Q: What does DFT-r2SCAN give for monoclinic YScNi$_{2}$Bi$_{2}$ intermetallic (#6)?
A: The volume is 21 Å^3/atom.

Q: What does DFT-r2SCAN give for tetragonal Hf$_{4}$NiGa intermetallic (#124)?
A: The magnetisation μ$_{0M}$ is 0.053 T and the P(E$_{F}$) is -2 %.

Task: estimate the DFT-r2SCAN result for tetragonal zirconium copper arsenide Zr$_{2}$Cu$_{4}$As$_{5}$ (#139).
Answer: volume 16 Å^3/atom

Q: What does r2SCAN+rVV10 give for hexagonal cesium holmium sulfide CsHoS$_{2}$ (#194) (remark: 4f levels left out)?
A: The pressure derivative of the band gap is -38.6 meV/GPa, the computed slope of E$_{g}$ versus the natural logarithm of volume is 1.88 eV and the hydrostatic bulk modulus is 48.7 GPa.

Q: What does r2SCAN+U give for monoclinic cesium chromium vanadium oxide CsCrV$_{2}$O$_{7}$ (#13)?
A: The Curie transition temperature is 13 K, the T$_{MFA}$ is 26 K, the Curie-Weiss temperature θ$_{CW}$ is 26 K and the magnon energy bandwidth is 7.2 meV.

Task: estimate the HSEsol result for rhombohedral BaMgPdCd intermetallic (#160).
Answer: min. optical phonon freq. at Γ (imag. as negative) 58.83 cm-1

Q: What does DFT-HSE06 give for monoclinic Gd$_{2}$SiO$_{5}$ (#15)?
A: The computed minimum direct band gap is 6.30 eV.
As measured, Gd2SiO5 (P21/c) has a band gap of 5.95 eV.

Q: What does DFT-r2SCAN give for cubic platinum boride Pt$_{2}$B (#225)?
A: The interband imaginary permittivity ε″ at 0.5 eV is 13, the interband imaginary permittivity ε″ at 0.75 eV is 11, the interband imaginary permittivity ε″ at 1 eV is 12, the interband imaginary permittivity ε″ at 1.25 eV is 14, the interband imaginary permittivity ε″ at 1.5 eV is 14 and the interband imaginary permittivity ε″ at 2 eV is 17.

Task: estimate the r2SCAN + SOC result for electrons in Ba2SnS4 (P21/c).
Answer: Seebeck coefficient at 300 K and a carrier concentration of 1e+18 cm⁻³ -408 μV K⁻¹, Seebeck coefficient at 300 K and a carrier concentration of 1e+19 cm⁻³ -218 μV K⁻¹ and Seebeck coefficient at 300 K and a carrier concentration of 1e+20 cm⁻³ -77 μV K⁻¹

Q: What does DFT-r2SCAN give for tetragonal CuGa$_{8}$ intermetallic (#139)?
A: The Drude plasma energy ħΩ_p is 9.29 eV, the square root of the mean-square Fermi velocity is 13.5 ×10⁵ m/s, the ρλ is 8.03 ×10⁻¹⁶ Ω m², the ω$_{p}$,min is 9.17 eV, the highest plasma frequency ω$_{p}$ in any direction is 9.53 eV and the ρ$_{0λ}$ along the best axis is 7.65 ×10⁻¹⁶ Ω m².

Task: estimate the PET-OMat-S (machine-learned potential) result for hexagonal Y$_{2}$TeSeH$_{2}$ (#187).
Answer: min. optical phonon freq. at Γ (imag. as negative) 117.3 cm-1

Q: What does r2SCAN+rVV10 give for Ca3In2As4 (Pnnm)?
A: The mean Bader basin volume V$_{Bader}$ of Ca is 14.4 Å³, the mean Bader basin volume V$_{Bader}$ of In is 22.1 Å³ and the mean Bader basin volume V$_{Bader}$ of As is 35.5 Å³.

Task: estimate the DFT-r2SCAN result for monoclinic magnesium antimonide Mg$_{2}$Sb (#12).
Answer: interband imaginary permittivity ε″ at 0.5 eV 14, interband imaginary permittivity ε″ at 0.75 eV 15, interband imaginary permittivity ε″ at 1 eV 13, interband imaginary permittivity ε″ at 1.25 eV 12, interband imaginary permittivity ε″ at 1.5 eV 13 and interband imaginary permittivity ε″ at 2 eV 14

Q: What does DFT-HSE06 give for $\mathrm{Pt_{Si}}$ in non-crystalline Si-N-O (40 at.% N and 20 at.% O, balance Si) (remark: this method missed its lab check in oxides; a learned potential made the glass; only 3 of 6 sites gave a value)?
A: The spread (1σ) across sites of the vertical defect level above E$_{v}$ for charge +1 to 0 is 1.00 eV.

Q: What does DFT (LDA) give for MgNbFeAl (F-43m) (on the lattice of MgNbRuAl)?
A: The magnetization M is 0.0 Bohr magnetons per atom.

Task: estimate the DFT-r2SCAN result for orthorhombic barium neodymium titanium oxide BaNd$_{2}$Ti$_{3}$O$_{10}$ (#63) (remark: 4f levels left out).
Answer: E above hull 9 meV/atom and ρ 5.78 g/cm3

Task: estimate the DFT-r2SCAN result for cubic hafnium nitride Hf$_{3}$N$_{4}$ (#227).
Answer: 5d orbital population per Hf atom (occupied states) 1.9, mean energy of the filled hafnium 5d states measured from the valence band edge -3.12 eV, 2p orbital population per N atom (occupied states) 4.2 and mean energy of the filled nitrogen 2p states measured from the valence band edge -2.46 eV

Task: estimate the r2SCAN+rVV10 result for triclinic C$_{12}$H$_{8}$MnN$_{2}$Se$_{3}$Sn (#2).
Answer: unsigned on-site spin magnetic moment (Mn, w/ SOC) 4.10 μ_B

Q: What does rVV10 give for monoclinic NiSiS$_{3}$ (#12)?
A: The volume is 20 Å^3/atom.

Q: What does DFT-r2SCAN give for Fe5Si3 (P63/mcm)?
A: The zz component of the Si electric-field-gradient tensor in its principal axis system is 3.72 ×10²¹ V/m² and the η$_{Q}$(Si) is 0.46.

Q: What does DFT-HSE06 give for cubic SiO$_{2}$ (#230) (biaxially strained by -0.75% in the (111) plane)?
A: The computed band gap E$_{g}$ is 7.4 eV.
As measured, unstrained SiO2 (amorphous, fused silica) has a band gap of 9.0 eV (298 K).

Q: What does rVV10 give for trigonal TaW$_{3}$Se$_{7}$Te (#156)?
A: The ΔE$_{f}$ is -0.5 eV/atom.

Q: What does DFT-r2SCAN give for tetragonal magnesium rhodium tin silicide Mg$_{2}$Rh$_{5}$SnSi$_{2}$ (#127)?
A: The volume is 15 Å^3/atom.

Q: What does DFT-r2SCAN give for LiPuO2(AsO4) (P-1)?
A: The stiffness matrix element C$_{24}$ is -6.2 GPa, the stiffness matrix element C$_{25}$ is -3.8 GPa, the stiffness matrix element C$_{26}$ is -0.3 GPa, the stiffness matrix element C$_{34}$ is -4.2 GPa, the stiffness matrix element C$_{35}$ is -13.6 GPa and the stiffness matrix element C$_{36}$ is -10.2 GPa.

Q: What does r2SCANh give for orthorhombic TiOCl (#59)?
A: The elastic stiffness c33 is 14.5 GPa, the elastic stiffness c44 is 5.8 GPa and the elastic stiffness c66 is 51.6 GPa.

Task: estimate the DFT-r2SCAN result for orthorhombic CaPtInSn intermetallic (#38).
Answer: nearest-neighbour bond length d(Pt–Sn) 2.75 Å, nearest-neighbour bond length d(Pt–In) 2.79 Å and nearest-neighbour bond length d(Ca–Pt) 3.03 Å

Q: What does DFT-r2SCAN give for cubic indium gallium phosphide In$_{3}$GaP$_{4}$ (#215)?
A: The stiffness matrix element C$_{11}$ is 107 GPa, the stiffness matrix element C$_{12}$ is 55.4 GPa and the stiffness matrix element C$_{44}$ is 50.5 GPa.

Q: What does r2SCAN+rVV10 give for triclinic C$_{10}$H$_{7}$Br$_{2}$NO$_{3}$S (#2)?
A: The 2p orbital population per N atom (occupied states) is 3.5, the mean energy of the filled nitrogen 2p states measured from the valence band edge is -5.77 eV, the 3p orbital population per S atom (occupied states) is 3.7, the mean energy of the filled sulfur 3p states measured from the valence band edge is -3.76 eV, the 4p orbital population per Br atom (occupied states) is 4.9 and the mean energy of the filled bromine 4p states measured from the valence band edge is -2.63 eV.

Task: estimate the HSE06 + SOC result for holes in Sn3Se2S2 (C2/m).
Answer: peak thermoelectric power factor per relaxation time at 300 K 6.1 ×10¹⁰ W/(m K² s), peak thermoelectric power factor per relaxation time at 600 K 14 ×10¹⁰ W/(m K² s) and peak thermoelectric power factor per relaxation time at 900 K 21 ×10¹⁰ W/(m K² s)

Q: What does DFT-r2SCAN give for cubic Ni4LaSr (F-43m)?
A: The 5d orbital population per La atom (occupied states) is 2.8, the centroid of the occupied La 5d PDOS (E$_{F}$ = 0) is -2.49 eV, the 4f orbital population per La atom (occupied states) is 0.3, the centroid of the occupied La 4f PDOS (E$_{F}$ = 0) is -1.71 eV, the 3d orbital population per Ni atom (occupied states) is 8.9 and the centroid of the occupied Ni 3d PDOS (E$_{F}$ = 0) is -1.68 eV.

Q: What does DFT-r2SCAN give for rhombohedral Mg$_{4}$Ag$_{2}$Al intermetallic (#166)?
A: The G-modulus is 16.1 GPa, the E is 43.9 GPa, the ν is 0.37, the ρ is 4.06 g/cm3, the hydrostatic bulk modulus is 53.3 GPa and the universal anisotropy index (5G_V/G$_{R}$ + K$_{V}$/K$_{R}$ − 6) is 6.7.

Task: estimate the DFT-r2SCAN result for orthorhombic Mn$_{6}$CoIr intermetallic (#38).
Answer: magnetisation μ$_{0M}$ 0.93 T and P(E$_{F}$) 8 %